Computed values

compound  symmetry  case  expt.  functional  Θ_D (elastic) [K]
InGa2P3  P3m1  -  -  PBEsol  372.7
wurtzite AlN  P63mc  -  Debye temperature 950 K (hexagonal, from elastic constants, from polycrystalline elastic constants)  PBEsol  915.8
mixed-valence perovskite AuCsI3  -  -  -  PBEsol  98.15
NbMo  P4/mmm  3 + 3 superlattice  Nb0.5Mo0.5 (alloy, bcc, Im-3m): Debye temperature 380 K (calorimetric)  PBEsol  390.4
InI (indium monoiodide)  P6_3/mmc  fixed LaI cell  -  PBEsol  153.4
GaCuAg  P3m1  -  -  PBEsol  240.8
w-BN  P63mc  -  Debye temperature 1460 K (w-BN (wurtzite))  PBEsol  1904
ordered In0.5Sc0.5N  P-4m2  -  -  revPBE  393.1
CdPb2S3  P-3m1  -  -  LDA  229.9
ordered Si0.5Ge0.5  P-6m2  -  -  PBEsol  449.6
ordered Ba0.5Sr0.5Hf0.5Ti0.5O3  Pmm2  -  -  SevenNet-0 (machine-learned potential)  484.3
B3N2P  I-4m2  -  -  AM05  1452
Pb4TeSe3  Pm-3m  -  -  LDA  204.5
Al2AgTi  I-4m2  -  -  PBEsol  414.1
ordered Sc0.5Al0.5N  C2/m  -  -  PET-OMAD-S (machine-learned potential)  701.5
löllingite (iron diarsenide)  -  -  Debye temperature 510 K (single crystal, calorimetric, specific heat)  PBEsol  534.1